First-principles data

compound; space group; system; theory; remark; result; expt.
ReMg2Li3O6; C2/m; -; r2SCAN; -; "calculated minimum vertical gap between the valence and conduction bands 0.52 eV; calculated fundamental gap including spin–orbit effects 0.47 eV"; -
L12 Pt3Fe; -; under biaxial strain of +1.6% in the (001) plane, other dimensions fixed; r2SCAN; not the ground state; "DOS near E_F (about ±0.2 eV) 0.714 states/eV per atom; Fermi velocity averaged over the Fermi surface 4.230 10⁵ m/s; electron spin polarization in an energy window around E_F -24.17 %; maximum site-projected spin moment 3.611 μ_B; energy difference ΔE with respect to the unstrained lattice 11.74 meV per atom; mean in-plane stress σ_∥ (positive = tensile) 7.746 GPa"; unstrained Pt3Fe (Pm-3m): ordered moment 3.3 μB (for Fe, neutron diffraction)
rubidium niobate; R3m; -; MS-PBEl; -; heat of formation -2.41 eV per atom; -
TaON; I41md; -; HSE06; -; calculated band-gap energy 2.64 eV; TaON (P21/c): band gap 2.29 eV
Hf5S8Se2; -; neutral vacant Se site (Va(Se)) in a sheet, 30-atom supercell, elemental reference states; PET-OMat-S (machine-learned potential); -; formation energy E_f 2.99 eV; -
In2Ag2SiS6; Cc; -; r2SCAN; -; max. polar LO freq. 562 1/cm; -
Pd5Se8; F-43m; -; r2SCAN; -; upper band edge of the filled d manifold -1.78 eV; -
scheelite-type BaMoO4; I41/a; -; r2SCAN; -; "self-trapped electron level depth 1.95 eV; stabilization energy due to electron self-trapping 0.88 eV"; -
Ba2OSe; Pmn2_1; O-on-Se antisite (O(Se)); r2SCAN+rVV10 with HSE06 band edges; -; "ZPL energy for electron capture by the +1 charge state 2.52 eV; relaxation energy E_rel (electron capture, initial charge +1) 0.79 eV; average phonon energy for electron capture in charge state +1 18 meV; lower bound on the HR factor for electron capture at charge +1 43.3; classical nonradiative multiphonon (NMP) barrier for electron capture in charge state +1 0.95 eV; free-to-bound emission peak (radiative electron capture, initial q = +1) 1.73 eV"; -
MgCa4Te4S; Immm; -; PBEsol; doubtful; m_e* 0.38 m_e; -
MnBa2Br6; P2_1/c; -; HSE06; -; calculated band-gap energy 4.72 eV; -
Mn3SbO8; P63mc; -; r2SCAN+U; -; on-site magnetic moment m_Mn 2.97 μ_B; -